{"compound": "SiGe", "space_group": "P3m1", "system": "at 1.5 GPa", "method": "B3LYP", "calculated band gap [eV]": 1.67, "measured": "Si0.5Ge0.5 (alloy, amorphous): optical gap 1.45 eV (film, hydrogenated a-Si,Ge:H, about 50 at.% Ge, glow discharge, Tauc plot)"}
{"compound": "RbYTe₂", "space_group": "P6₃/mmc", "method": "HSE", "calculated band gap [eV]": 2.04}
{"compound": "strontium dialuminate (SrAl₄O₇)", "space_group": "C2/c", "method": "r²SCAN0", "calculated band gap [eV]": 6.72, "measured": "SrAl4O7 (C2/c): optical gap 5.11 eV (powder, doped with 15% Dy3+, combustion synthesis, UV absorption)"}
{"compound": "GaSnO₂", "space_group": "R3̄m", "method": "HSE", "calculated band gap [eV]": 0.00}
{"compound": "SrAu4Ge3", "space_group": "P4/mmm", "method": "r²SCAN", "calculated band gap [eV]": 0.00}
{"compound": "B1 calcia", "method": "HSE", "calculated band gap [eV]": 5.26, "measured": "band gap 7.0 eV"}
{"compound": "C₂H₂N₆O₄", "space_group": "P2₁/c", "system": "at 6 GPa", "method": "LDA", "calculated band gap [eV]": 2.74}
{"compound": "BaSrYNbO₆", "space_group": "F4̄3m", "method": "HSE", "calculated band gap [eV]": 4.51}
{"compound": "NaBeAs", "space_group": "P63/mmc", "method": "DD-r²SCANH with spin-orbit coupling", "calculated band gap [eV]": 2.25}
{"compound": "Co₂ZnSi", "space_group": "Cmmm", "method": "HISS", "calculated band gap [eV]": 0.00}
{"compound": "C₆H₇NO₃", "space_group": "P2₁/m", "system": "at 6 GPa", "method": "HSE03", "calculated band gap [eV]": 3.44}
{"compound": "YWN₃", "space_group": "Ama2", "method": "r²SCAN", "calculated band gap [eV]": 1.77}